{"compound": "Ba₂CN₂I₂ (010)", "space_group": "C2/m", "system": "film thickness 4.7 Å", "method": "hybrid DFT (HSE06)", "theoretical smallest direct gap [eV]": 4.272}
{"compound": "Sr₃As₂O₈", "space_group": "R3̄m", "system": "using the Sr₃Nb₂O₈ cell parameters", "method": "mBJ", "theoretical smallest direct gap [eV]": 5.873}
{"compound": "Si₂S₃", "space_group": "R3̄", "system": "using the Ge₂S₃ cell parameters", "method": "r2SCAN+rVV10", "theoretical smallest direct gap [eV]": 0.644}
{"compound": "Al₄CO₄", "space_group": "Cmc2₁", "system": "under +4.5% shear between [010] and [100]", "method": "evGW0@r2SCAN", "theoretical smallest direct gap [eV]": 6.444, "median energy of the optical transitions [eV]": 12.04}
{"compound": "BaIn₂S₂Se₂", "space_group": "Cccm", "method": "r2SCAN0", "theoretical smallest direct gap [eV]": 3.996}
{"compound": "K₂CdSiTe₄", "space_group": "I4̄2m", "system": "under +2.4% shear between [110] and [001]", "method": "hybrid DFT (HSE06)", "theoretical smallest direct gap [eV]": 1.875}
{"compound": "tetragonal Zn₃P₂", "system": "(001) in-plane biaxial strain of -1%", "method": "GW (G0W0 from r2SCAN)", "theoretical smallest direct gap [eV]": 0.974, "measured": "unstrained Zn3P2 (tetragonal, P42/nmc): band gap 1.5 eV (direct)"}
{"compound": "wurtzite ZnO", "system": "(101̄0) biaxial strain, ε∥ = +2.4%, ε⊥ = 0", "method": "TASK", "theoretical smallest direct gap [eV]": 2.022, "measured": "unstrained ZnO (P63mc): band gap 3.3 eV (298 K)"}
{"compound": "GeSi3O8", "space_group": "P2/m", "method": "DD-PBE0", "theoretical smallest direct gap [eV]": 7.129}
{"compound": "NaHCl₂", "space_group": "Pnnm", "system": "ε_[010] = +4.5%, uniaxial", "method": "evGW0@r2SCAN", "theoretical smallest direct gap [eV]": 8.866}
{"compound": "Mg3Zn3S4Se2", "space_group": "P3m1", "system": "-2% uniaxial strain along [1-100]", "method": "SCAN", "theoretical smallest direct gap [eV]": 2.405}
{"compound": "In₃CuCl₄", "space_group": "I4̄2m", "method": "SOGGA11-X", "theoretical smallest direct gap [eV]": 4.279}
{"compound": "InAl₂P₂Sb", "space_group": "P3m1", "system": "(0001) in-plane biaxial strain of +3.6%", "method": "hybrid DFT (HSE06)", "theoretical smallest direct gap [eV]": 0.317}
{"compound": "GaAl₂N₃ (100)", "space_group": "I4̄m2", "system": "film thickness 4.7 Å", "method": "TM", "theoretical smallest direct gap [eV]": 1.729, "measured": "GaAl2N3 (alloy, P63mc): band gap 4.87 eV (film, optical transmittance and reflectance)"}
{"compound": "YIn2GaN4", "space_group": "Pmm2", "method": "DD-PBE0", "theoretical smallest direct gap [eV]": 1.774}
{"compound": "CsBiH", "space_group": "C2/m", "method": "hybrid DFT (HSE06)", "theoretical smallest direct gap [eV]": 0.765, "hole mass (harmonic mean over directions) [m_e]": 0.394}
{"compound": "CsKTiF₆", "space_group": "P312", "method": "hybrid DFT (HSE06)", "theoretical smallest direct gap [eV]": 7.229}
{"compound": "Mg6SeS2Te3", "space_group": "P31m", "system": "-0.5% biaxial strain in the (0001) plane", "method": "hybrid DFT (HSE06)", "theoretical smallest direct gap [eV]": 2.431, "energy relative to the unstrained cell [meV/atom]": 0.348, "mean in-plane stress, positive in tension [GPa]": -0.384}
{"compound": "K₂SrMgP₂", "space_group": "P4̄m2", "method": "GW (G0W0 from HSE06)", "theoretical smallest direct gap [eV]": 2.253}
{"compound": "Cd₄SSe₂Te", "space_group": "R3m", "system": "(101̄0) in-plane biaxial strain of +2%", "method": "hybrid DFT (HSE06)", "theoretical smallest direct gap [eV]": 0.608, "energy relative to the unstrained cell [meV/atom]": 5.326, "mean in-plane stress, positive in tension [GPa]": 1.438}
{"compound": "Ga₃AlPAs₃", "space_group": "Pmm2", "method": "hybrid DFT (HSE06)", "theoretical smallest direct gap [eV]": 1.925}
{"compound": "NaAg₂AlF₆", "space_group": "Fm3̄m", "method": "DD-r2SCANH", "theoretical smallest direct gap [eV]": 7.144}
{"compound": "SiS₂", "space_group": "P6₃22", "method": "BLYP", "theoretical smallest direct gap [eV]": 1.164}
{"compound": "PbZrSi₂O₇", "space_group": "C2", "system": "using the CaZrSi₂O₇ cell parameters", "method": "hybrid DFT (HSE06)", "theoretical smallest direct gap [eV]": 5.001}
{"compound": "ordered Sc₀.₅In₀.₅N", "space_group": "C2/m", "method": "hybrid DFT (HSE06)", "theoretical smallest direct gap [eV]": 2.567}
{"compound": "ordered Ba₀.₅Sr₀.₅O", "space_group": "P6̄m2", "system": "ε_[112̄0] = -2%, uniaxial", "method": "DFT (PBEsol)", "theoretical smallest direct gap [eV]": 2.821}
{"compound": "AcAlF₆", "space_group": "R3̄m", "system": "at p = 8 GPa", "method": "optB86b-vdW", "theoretical smallest direct gap [eV]": 7.998}
{"compound": "SrLa2Nb2O9", "space_group": "I4/mmm", "method": "PBE0", "theoretical smallest direct gap [eV]": 3.989}
{"compound": "ZnCdAl2Br8", "space_group": "P1", "system": "on the lattice of ZnCdAl2Cl8", "method": "DD-r2SCANH", "theoretical smallest direct gap [eV]": 4.954}
{"compound": "ordered Mg₀.₄Zn₀.₆S", "space_group": "Imm2", "system": "ε_[010] = -0.5%, uniaxial", "method": "hybrid DFT (HSE06)", "theoretical smallest direct gap [eV]": 3.688, "energy relative to the unstrained cell [meV/atom]": 0.146, "uniaxial stress, positive in tension [GPa]": -0.378}
{"compound": "Cs₂NaInH₆", "space_group": "Fm3̄m", "method": "DD-RSH-CAM", "theoretical smallest direct gap [eV]": 3.763}